crystal & space group & theory & result & lab value \\
\hline
CaTaF7 & Imm2 & HSE06 & theoretical band gap 7.7 eV & - \\
rock-salt tin(II) telluride & Fm-3m & PBEsol & polycrystalline shear modulus in the Voigt-Reuss-Hill approximation 31.34 GPa; VRH-averaged elastic modulus E 77.32 GPa; C11 139.9 GPa; C12 2.63 GPa; C44 17.39 GPa; Poisson's ratio from the Hill-averaged bulk and shear moduli 0.234 & shear modulus = 19.7 GPa (ultrasonic pulse echo), Young's modulus = 51.2 GPa (ultrasonic pulse echo), C11 = 109.3 GPa (298 K), C12 = 7.5 GPa (298 K), C44 = 11.72 GPa (298 K), Poisson's ratio = 0.267 (isotropic average of measured elastic constants) \\